compound & space group & system & functional & remark & result & experiment \\
\hline
Ag$_5$Eu (0001) surface & No. 191 & terminated by 3 Ag over EuAg$_2$ and, on the other side, terminated by EuAg$_2$ over 3 Ag & DFT-r2SCAN & - & mean surface energy 0.87 J/m²; mean tensile surface stress averaged over directions 0.6 N/m & - \\
tetragonal barium titanium oxide & No. 99 & - & r2SCAN+D3(BJ)-ATM & without LO-TO splitting & top optical phonon 543 cm⁻¹ & highest zone-centre phonon = 520 cm⁻¹ (tetragonal perovskite, powder, 300 K, Raman spectroscopy) \\
Al$_2$Cu$_3$Ti (10$\bar{1}$0) surface & No. 194 & 7.1 Å thick & DFT-HSE06 & - & density of states within about 0.2 eV of the Fermi level 0.446 states/eV per atom & - \\
Cl$_2$K$_2$N$_4$O$_8$Pt & No. 14 & - & DFT-r2SCAN & - & cohesive energy with spin-orbit coupling 3.78 eV/atom & - \\
indium mononitride & No. 216 & +1.6% biaxial (001) strain at constant perpendicular cell length & PET-OMat-S+D3(BJ) (machine-learned potential) & - & energy relative to the unstrained cell 6.613 meV/atom; mean in-plane stress, positive in tension 4.069 GPa & - \\
HfP$_4$V$_6$ & No. 187 & - & DFT-r2SCAN & - & energy of formation -0.93 eV per atom & - \\
Ag$_{12}$SnZn$_3$ & No. 123 & - & DFT-r2SCAN & - & elastic constant (C11) 117 GPa; elastic constant (C12) 91.7 GPa; elastic constant (C13) 91.5 GPa; elastic constant (C33) 113 GPa; elastic constant (C44) 44.7 GPa; elastic constant (C66) 38.3 GPa & - \\
beta-PdZn & No. 123 & - & DFT-r2SCAN & - & energy of formation -0.60 eV per atom & - \\
TlSbF6 & R-3m & electrons & r2SCAN + SOC & - & Seebeck coefficient at 900 K (doping 1e+18 per cm³) -727 μV/K; Seebeck coefficient at 900 K (doping 1e+19 per cm³) -528 μV/K; Seebeck coefficient at 900 K (doping 1e+20 per cm³) -332 μV/K; Seebeck coefficient at 900 K (doping 1e+21 per cm³) -149 μV/K & - \\
Cd4SSeTe2 & I-42m & - & PET-MAD-S 1.6 (machine-learned potential) & - & lowest optical phonon at the zone centre (negative if imaginary) 40.53 cm⁻¹; mean lattice thermal conductivity at 300 K 4.155 W/(m K); lattice thermal conductivity across the c axis at 300 K 4.328 W/(m K); lattice thermal conductivity along the c axis at 300 K 3.809 W/(m K); mean lattice thermal conductivity at 300 K with a single isotope of each element 4.204 W/(m K) & - \\
Au$_5$BiCa$_6$ & No. 65 & - & DFT-r2SCAN & - & field gradient Vzz (Bi) -8.05 ×10²¹ V/m²; field gradient's asymmetry (Bi) 0.50; quadrupole coupling size (Bi) 82.2 MHz; highest NQR line (Bi) 13.4 MHz & - \\
AsMg$_4$N$_6$P & No. 8 & - & DFT-PBEsol & - & volume 11.4 Å³ per atom & - \\
ordered Na$_2$AuAs$_{0.5}$Sb$_{0.5}$ & No. 38 & neutral missing Sb atom ($\mathrm{v_{Sb}}$), 32 atoms/cell & DFT-r2SCAN & - & largest shift of a host atom 0.324 Å & - \\
orthorhombic silicon(IV) selenide & No. 72 & Si-site Pd ($\mathrm{Pd_{Si}}$), sublattice concentration 1/16 & rVV10 & - & substitution energy 2.09 eV & - \\
B$_2$CaO$_6$V & No. 2 & - & r2SCAN+U & - & bulk over shear modulus 2.30; longitudinal sound speed 7.89 km/s; transverse sound speed 4.14 km/s; mean sound speed 4.63 km/s; Debye temperature 635 K; minimum lattice thermal conductivity 1.9 W/(m K) & - \\
NiPt & No. 63 & - & DFT-r2SCAN & - & volume 13.3 Å³ per atom & - \\
PtSSe on PtTeS & - & - & r2SCAN+rVV10 with HSE06 band edges & this method failed a lab check: barrier for holes & hole barrier from the lower sheet into the upper -0.261 eV & - \\
Cu$_2$In$_2$Se$_5$Zn & No. 20 & - & DFT-HSE06 & - & net moment 0.00 μB per atom & - \\
CdCsPSe$_2$Th & No. 36 & - & r2SCAN+rVV10 & - & density 5.71 g/cm³; cohesive energy 4.21 eV/atom & - \\
Ba3Cu2Sc2O5S2 & I4/mmm & - & DFT-r2SCAN & - & volume 16.7 Å³ per atom & - \\
C$_{10}$H$_{10}$Br$_6$CuN$_2$ & No. 2 & - & r2SCAN+rVV10 & - & calculated band gap 0.92 eV & - \\
NaP$_2$Sn$_2$ & No. 166 & - & r2SCAN+rVV10 & - & density 4.53 g/cm³; energy above competing phases -29 meV/atom; cohesive energy 3.33 eV/atom; states at Fermi level 0.27 per eV per atom & - \\
TiWRu4Al2 & P4/mmm & - & DFT-r2SCAN & - & density of states within about 0.2 eV of the Fermi level 0.065 states/eV per atom & - \\
cristobalite-like germanium(IV) selenide & No. 122 & Ge-site As ($\mathrm{As_{Ge}}$) & DD-RSH-CAM & - & emission width at 300 K (hole capture at charge 0) 0.45 eV & - \\